| formula | symmetry | system | theory | remark | result | observed |
|---|---|---|---|---|---|---|
| orthorhombic Al2NaGe | Cmcm | - | DFT-r2SCAN | - | net magnetization 0.00 μB/atom | - |
| rhombohedral HgSrO2 | R-3m | (0001) plane strained biaxially by +0.75% | DFT-PBEsol | - | GH 15.67 GPa; E_Hill 43.24 GPa; C11 75.89 GPa; C12 31.67 GPa; C13 48.29 GPa | - |
| calcite (calcium carbonate) | - | [0001] axis strained by +3%, remaining dimensions unchanged | PET-OMAD-S (machine-learned potential) | - | strain-induced change in total energy 2.786 meV atom⁻¹; longitudinal stress in uniaxial tension (+) or compression (−) 2.393 GPa | - |
| SiBr3F | Pnma | - | r2SCAN+D4 | - | mean atomic volume 31.2 Å³ per atom | - |
| AlB2-type molybdenum diboride | - | - | MACE-MPA-0 (machine-learned potential) | - | mean atomic volume 8.8 Å³ per atom | volume 8.27 Å³/atom (diffraction) |
| MgO | Fm-3m | +2.4% biaxial strain in the (001) plane, other dimensions held | GW (G0W0@PBE) | - | theoretical minimum vertical band gap 6.570 eV | unstrained MgO (Fm-3m): band gap 7.8 eV (direct) |
| triclinic W4SrNa3O7N5 | P1 | - | DFT-r2SCAN | - | theoretical band-gap energy 1.12 eV | - |
| In4Te2SeS | P3m1 | P3m1 order with 12% unlike pairs | DFT (LDA) | - | total energy minus that of the P3m1 configuration in which 25% of pairs are unlike -0.581 meV atom⁻¹ | - |
| hexagonal AlVNb2B8 | P6/mmm | - | DFT-r2SCAN | - | mean atomic volume 8.7 Å³ per atom | - |
| trigonal PdAg2Br6 | P-31m | - | r2SCAN+rVV10 | - | crystallographic density Dx 5.28 g/cm³; formation energy ΔEcp relative to the most competing phases 24 meV atom⁻¹; cohesive energy 2.53 eV/atom | - |
| WOsB4 | P-6m2 | - | DFT-PBE | - | crystallographic density Dx 12.38 g/cm³; formation energy ΔEcp relative to the most competing phases 1 meV atom⁻¹; cohesive energy 7.26 eV/atom; N(EF) 0.30 per eV per atom | - |
| HfTi2C | Cmmm | - | PET-MAD | - | temperature derivative of pressure at constant volume and 300 K from a machine-learned interatomic potential 2.55 MPa/K | - |
| monoclinic Sn2SSe2Te | Pm | 2D sheet, 1-layer-thick film | r2SCAN+D3(BJ) | - | energy of cleavage 0.28 J m⁻² | - |
| cubic AlTi3Ru4 | Im-3m | - | DFT-r2SCAN | - | ΔEf -0.87 eV/atom | - |
| orthorhombic HfCuNaSeS2 | Cmcm | - | DFT-r2SCAN | - | energy separation to the next band at the valence band maximum 0.40 eV; smallest vertical gap to the next band up among states near the conduction band edge 0.00 eV; minimum VB1–VB2 splitting over states near the VBM 0.27 eV; energy separation between the CBM and the opposite-spin conduction band edge 0.00 eV; energy separation between the VBM and the opposite-spin valence band edge 0.00 eV; average effective mass of the heavier carrier 0.69 mₑ | - |
| hexagonal ordered Mg0.5Zn0.5O | P-6m2 | (0001) plane strained biaxially by +1% | DFT-PBEsol | without LO-TO splitting | maximum zone-center phonon frequency (no LO-TO splitting) 496 cm^-1 | - |